Laboratory data

CuAlO2 (delafossite, R-3m, hexagonal axes, 12 atoms per cell, single crystal, hexagonal setting, single-crystal X-ray diffraction) was studied experimentally, and its unit cell volume equals 119 Å³. As measured, RbC4O2N2H3S (C2/m, Z = 4, 300 K, diffraction) is found to have a unit cell volume of 668 Å³. SrCrP2O7 (P21/c, 44 atoms per cell, 293 K, diffraction) was studied experimentally, and its unit cell volume equals 566 Å³. C9H7ClN2 (P-1, 38 atoms per cell, 200 K, diffraction) was studied experimentally, and its unit cell volume equals 403 Å³. As measured, Ge3Mo5 (I4/mcm, 32 atoms per cell, single crystal, single-crystal diffraction) is found to have a unit cell volume of 481 Å³. As measured, Sm4Mo4O11 (Pbam, Z = 4, 293 K, diffraction) is found to have a unit cell volume of 1000 Å³. As measured, Mo6Ni6C (eta (filled Ti2Ni type), Fd-3m, Z = 8) is found to have a unit cell volume of 1290 Å³. Fe (bcc, Im-3m, 2 atoms per cell, 298 K, X-ray diffraction) was studied experimentally, and its unit cell volume equals 24 Å³. As measured, Yb2O3 (cubic, Ia-3, Z = 16) is found to have a unit cell volume of 1140 Å³. GaSe (ε, P-6m2, Z = 4) was studied experimentally, and its unit cell volume equals 194 Å³. BeTe (zincblende, F-43m, 8 atoms per cell) was studied experimentally, and its unit cell volume equals 175 Å³. As measured, BaBiSe3 (P212121, Z = 8, diffraction) is found to have a unit cell volume of 1200 Å³. As measured, DyPdAl (Pnma, 12 atoms per cell, 295 K, XRD) is found to have a unit cell volume of 235 Å³. K2SnCl6 (K2PtCl6 type, Fm-3m, Z = 4) was studied experimentally, and its unit cell volume equals 1000 Å³. GdIn (P4/mmm, Z = 1, diffraction) was studied experimentally, and its unit cell volume equals 53 Å³. NiTe (P63/mmc, Z = 2, diffraction) was studied experimentally, and its unit cell volume equals 74 Å³.